First-principles data

At the r2SCAN level, tetragonal Ag3Os4Er7 in P4/mmm, #123 shows a crystallographic density Dx of 12.95 g cm⁻³, an E_hull (compound itself excluded from the hull) of 22 meV atom⁻¹ and a density of states at the Fermi energy of 0.37 per eV per atom.

At the r2SCAN level, tetragonal Ga2Mg2Y in I4/mmm, #139 shows a worst-axis resistivity scaling figure of merit ρ0 × λ of 22.1 ×10⁻¹⁶ Ω m².

At the r²SCAN+rVV10 with HSE06 band edges level, V(H) in monoclinic C9H7NO4Zn in C2/c, #15 (8f site, fractional coordinates 0.23, 0.17, 0.12) shows a no. of unpaired electrons for defect charge +1 of 0.00, a no. of unpaired electrons for defect charge 0 of 1 and a no. of unpaired electrons for defect charge -1 of 0.00.

At the PBEsol level, Zr2MoAu in Fm-3m shows an electronic DOS in a window of about ±0.2 eV centered on the Fermi energy of 0.779 states/eV per atom, a ⟨vF⟩ of 4.275 10⁵ m/s, an arithmetic mean of the Voigt and Reuss shear moduli of 52.67 GPa, a polycrystalline Young's modulus (Hill) of 142.6 GPa, a c11 of 210.8 GPa and a c12 of 138.8 GPa.

According to PBEsol, η-Sn4Au in Ccce, #68 (-1.6% uniaxial strain parallel to [001]) has a minimum optical phonon frequency ω_min at the Γ point (imaginary modes negative) of 32.45 cm-1.

According to r²SCAN+U, the triclinic FeLaCaSbO6 (100) surface in P1, #1 (outermost layer 2 O, subsurface O, from the bulk band edges) has a surface EA of 2.35 eV.

According to r2SCAN, tetragonal PtBa2 in P42/mnm, #136 has an interband part of Im ε(ω) at a photon energy of 0.5 eV of 13, an interband part of Im ε(ω) at a photon energy of 0.75 eV of 27, an interband part of Im ε(ω) at a photon energy of 1 eV of 23, an interband part of Im ε(ω) at a photon energy of 1.25 eV of 21, an interband part of Im ε(ω) at a photon energy of 1.5 eV of 16 and an interband part of Im ε(ω) at a photon energy of 2 eV of 7.7.

According to r²SCAN + SOC, electrons as charge carriers in monoclinic AlAgP2Se6 in C2, #5 has a peak relaxation-time-normalized power factor at 300 K with S at least 100 μV K⁻¹ in absolute value of 2.4 ×10¹⁰ W/(m K² s).

According to r²SCAN+rVV10, orthorhombic Al2Se2S in Imm2, #44 (for T = 600 K) has a median vg of heat-carrying phonons along the κ_max direction of 2.1 km/s and a median relaxation time of heat-carrying phonons along the highest-κ direction of 11 ps.

According to r²SCAN+rVV10, monoclinic Ce2OBr3 in C2/m, #12 has a NV (300 K) of 3.4e+20 per cm³, a spacing between the uppermost valence band and the next one of like spin of 0.27 eV and a separation of the valence-band edges of the two spin channels of 0.11 eV.

At the r2SCAN level, orthorhombic Pd2Rh3Ca8 in Cmmm, #65 shows a minimum calcium–rhodium bond distance d_min of 2.92 Å and a minimum calcium–palladium bond distance d_min of 3.01 Å.

At the HSE06 level, tetragonal ZrY2As3 in I4/mmm, #139 (remark: doubtful: it includes the strain energy of another functional's geometry) shows a ΔHf of -1.61 eV/atom.

According to r2SCAN, tetragonal Sn5IrBa in P4/mmm, #123 has a Re εr at 633 nm wavelength of 0.36 and an imaginary part of the dielectric function at 633 nm of 24.

At the r2SCAN level, ordered Hf0.5Zr0.5O2 in P21/c, #14 (for T = 600 K) shows a third-order anharmonic force in classically sampled thermal configurations as a percent of the harmonic force of 20, a percentage contribution of four-phonon processes to the scattering of heat-carrying phonons of 11 and a coherences' conductivity κC as a percentage of total lattice thermal conductivity of 9.

At the r2SCAN level, orthorhombic Al2GaPtSc3Ge2 in Amm2, #38 shows an absorption cross section per unit volume of a small sphere in water from 400 to 700 nm of 11 μm²/μm³ and an absorption cross section per unit volume of a small sphere in water from 700 to 1350 nm of 4.3 μm²/μm³.

According to rev-vdW-DF2, tetragonal InHfN2 in P4/mmm, #123 (m/n superlattice, m = 1, n = 1) has a volume per atom of 12.6 Å³/atom.

At the r2SCAN level, Fe3Ir in P2/m shows an average Fe Bader charge of 0.33 e and an average Ir Bader charge of -0.98 e.

At the r²SCAN + SOC level, electrons in Ga2TiO5 in Cmcm shows a Seebeck coefficient at 600 K and a carrier concentration of 1e+18 cm⁻³ of -670 μV K⁻¹, a Seebeck coefficient at 600 K and a carrier concentration of 1e+19 cm⁻³ of -472 μV K⁻¹, a Seebeck coefficient at 600 K and a carrier concentration of 1e+20 cm⁻³ of -280 μV K⁻¹ and a Seebeck coefficient at 600 K and a carrier concentration of 1e+21 cm⁻³ of -128 μV K⁻¹.

At the r²SCAN with HSE06 band edges level, N(O) in orthorhombic ordered PbZr0.2Ti0.8O3 in Cmm2, #35 (8f site at (0.25, 0.35, 0.35), most favorable growth conditions for the defect) shows an E_form (EF at midgap) of 2.54 eV.

At the r²SCAN+rVV10 level, tetragonal AmKSe4 in P4/nbm, #125 shows a charge-current spin polarization Pj of 12 %.

According to r²SCAN+rVV10 with HSE06 band edges, P63/mmc MoS2(0001) on Fm-3m NaI(100) has a valence band offset (MoS2 relative to NaI) of 0.518 eV and a conduction band offset (MoS2 relative to NaI) of -2.50 eV.

According to r²SCAN+rVV10, a-Si0.31Al0.23Sr0.23Zr0.23O0.76N0.597 (remark: a learned potential made the glass) has a harmonic lattice specific heat CV at 500 K of 0.650 J g⁻¹ K⁻¹ and a harmonic lattice specific heat CV at 600 K of 0.680 J g⁻¹ K⁻¹.

At the r2SCAN level, NiPd4Pt2 in Cmmm shows a worst-axis resistivity scaling figure of merit ρ0 × λ of 13.6 ×10⁻¹⁶ Ω m² and a charge-current spin polarization Pj of 4 %.

According to HSE06, the tetragonal CdBaSbF (100) surface in P4/nmm, #129 (outermost layer CdBaSbF, subsurface CdBaSbF, from the bulk band edges) has a surface ionization potential (IP) of 3.55 eV.

At the r2SCAN level, the orthorhombic NbTi2C3 (010) surface in Pnma, #62 (remark: on (010), with the saddle 0.06 eV below the gas) shows a DFT-r2SCAN reaction barrier for H2O dissociation starting from the free molecule and clean surface of 0.00 eV.

At the r²SCAN+rVV10 level, KNaSe in Pnma (remark: without LO-TO splitting) shows a maximum zone-center phonon frequency (no LO-TO splitting) of 197 cm-1.

According to r2SCAN, BiAgCs2Cl6 double perovskite (remark: without LO-TO splitting) has a maximum zone-center phonon frequency (no LO-TO splitting) of 276 cm-1. Experimentally, BiAgCs2Cl6 (Fm-3m) has a highest zone-centre phonon of 282 cm⁻¹ (powder, Raman).

At the r2SCAN level, amorphous Si69Al31 oxynitride with 26% N (remark: a learned potential made the glass) shows an energy of formation per atom of -2.413 eV/atom.

At the r2SCAN level, orthorhombic Ru5Ta3 in Pbam, #55 shows a reflectance at a wavelength of 450 nm of 58 %, a reflectance at a wavelength of 550 nm of 55 %, a reflectance at a wavelength of 633 nm of 53 % and a reflectance at a wavelength of 650 nm of 53 %.

At the r²SCAN with HSE06 band edges level, InGaP2(001) with a ZrMo2 overlayer (remark: this method failed its lab check) shows a φBn of 0.60 eV and a φBp of 1.13 eV.

At the r2SCAN level, rhombohedral ordered ScSe0.5S0.5 in R3m, #160 shows an interband part of Im ε(ω) at a photon energy of 0.5 eV of 64, an interband part of Im ε(ω) at a photon energy of 0.75 eV of 54, an interband part of Im ε(ω) at a photon energy of 1 eV of 33, an interband part of Im ε(ω) at a photon energy of 1.25 eV of 22, an interband part of Im ε(ω) at a photon energy of 1.5 eV of 19 and an interband part of Im ε(ω) at a photon energy of 2 eV of 8.0.

According to SevenNet-l3i5 (machine-learned potential), tetragonal CuTiZr in P4/nmm, #129 has a minimum optical phonon frequency ω_min at the Γ point (imaginary modes negative) of 79.89 cm-1.